DFT results

## MgRhZn4 (space group F-43m)
r²SCAN results
shortest Zn–Zn distance: 2.46 Å
closest Rh–Zn contact distance: 2.89 Å
closest Mg–Zn contact distance: 2.90 Å

## KGeF3 (space group P21/m)
r²SCAN+rVV10 results
geometric thickness of one layer (without vdW radii): 5.15 Å
bulk interlayer spacing: 6.99 Å
shortest interatomic distance between layers: 3.45 Å

## Eu2RuRh4B4 (space group Fmmm)
r²SCAN results
Eu 5d electron count per atom (filled states): 1.6
europium 5d band centre (filled states only, Fermi level at zero): -3.13 eV
Eu 4f electron count per atom (filled states): 6.7
europium 4f band centre (filled states only, Fermi level at zero): -0.42 eV
Ru 4d electron count per atom (filled states): 7.2
ruthenium 4d band centre (filled states only, Fermi level at zero): -2.36 eV

## melt-quenched amorphous Ge–Se–S (28 at.% Ge, 20 at.% Se and 52 at.% S)
r²SCAN with HSE06's shift results
remark: a learned potential made the glass; this method failed a lab check: Tauc gap, between like materials
computed optical gap E_opt from Tauc extrapolation: 2.226 eV

## KPbAsF6 (space group P3)
r²SCAN+rVV10 results
effective mass of electrons: 1.20 m0

## rhombohedral sodium hexafluoroarsenate(V), n-type conduction
HSE06 with spin–orbit coupling results
peak thermoelectric power factor per relaxation time at 300 K: 3.8 ×10¹⁰ W/(m K² s)
peak thermoelectric power factor per relaxation time at 600 K: 10 ×10¹⁰ W/(m K² s)
peak thermoelectric power factor per relaxation time at 900 K: 18 ×10¹⁰ W/(m K² s)

## SrMg4 (space group P4/nmm), non-spin-polarized
r²SCAN results
volume per atom: 29.1 A^3/atom
measured: SrMg4 (P63/mmc): volume 30.15 Å³/atom (diffraction)

## Rh2O3 (dirhodium trioxide) (space group Pbcn)
GW (G0W0@r²SCAN) results
computed band-gap energy: 1.47 eV
measured: Rh2O3 (I, R-3c): band gap 1.4 eV

## La2Au6Ge3 (space group P-62m)
r²SCAN results
reflectance at a wavelength of 450 nm: 47 %
reflectance at a wavelength of 550 nm: 51 %
reflectance at a wavelength of 633 nm: 52 %
reflectance at a wavelength of 650 nm: 53 %

## VWO4 (space group I41md)
r²SCAN+U results
effective mass of electrons: 2.00 m0

## V2ZnHg3Ga2 (space group Fmmm)
r²SCAN results
ΔHf: 0.21 eV/atom

## MgNi (space group Pm-3m)
r²SCAN results
interband imaginary permittivity ε″ at 3 eV: 10
interband imaginary permittivity ε″ at 5 eV: 3.1

## Zr10Zn3Bi3 (space group P-62m)
r²SCAN results
reflectance at a wavelength of 450 nm: 42 %
reflectance at a wavelength of 550 nm: 50 %
reflectance at a wavelength of 633 nm: 53 %
reflectance at a wavelength of 650 nm: 54 %

## Cu2STe (space group I-42d)
PBEsol results
K0: 81 GPa

## melt-quenched amorphous hafnium tungsten oxide (W/(Hf+W) = 0.15)
r²SCAN with HSE06's shift results
remark: a learned potential made the glass
computed optical gap E_opt from Tauc extrapolation: 4.157 eV
refractive index at 633 nm: 2.090

## MgAgSb (space group F-43m)
r²SCAN results
G: 19.1 GPa
Young's modulus (Y): 51.2 GPa
Poisson's ratio ν: 0.34
density: 5.71 g cm⁻³
B: 54.5 GPa
universal anisotropy index A^U: 0.47
measured: MgAgSb (I-4c2): Young's modulus 55 GPa (polycrystal, nanostructure, indentation)

## Sc(NH3)Cl3 (space group P-1)
r²SCAN+rVV10 results
elastic stiffness C44: 5.6 GPa
elastic stiffness C55: 8.2 GPa
elastic stiffness C66: 4.8 GPa
elastic stiffness C14: -2.1 GPa
elastic stiffness C15: -1.9 GPa
elastic stiffness C16: 1.0 GPa

## Li9Sb2As (space group Immm)
PBEsol+D3(BJ) results
effective mass of electrons: 0.39 m0

## amorphous In83W17 oxide
r²SCAN+rVV10 results
remark: a learned potential made the glass; this method failed its lab check; its conductivities tend to be low
thermal conductivity (Allen-Feldman, 300 K): 0.714 W/m·K
thermal diffusivity coefficient at 300 K: 0.294 mm²/s

## C13H15ClINO2 (space group P-1)
r²SCAN+rVV10 results
volume per atom: 10.5 A^3/atom

## ordered Mg1.5Zn3.5Ag (space group R-3m)
r²SCAN results
ρλ figure of merit along the worst transport axis: 19.9 ×10⁻¹⁶ Ω m²

## Ti5Os4Be (space group P4/mmm)
r²SCAN results
unscreened intraband plasma energy: 2.70 eV
smallest principal Drude plasma energy ħω_p: 2.20 eV
energy of the lowest plasmon mode: 14.67 eV
total solar absorptance of an opaque surface: 46 %
visible light transmission (VLT) through a 10 nm film: 11 %
hyperbolic spectral bandwidth Δ(ħω): 0.00 eV

## film of MgAg(110) (Pm-3m) on V2O5(001) (P21/m)
r²SCAN+rVV10 results
d_min (film–substrate): 1.93 Å
interface dipole potential step ΔV: -3.04 eV

## WC-type ruthenium monoboride
r²SCAN results
volume per atom: 10.1 A^3/atom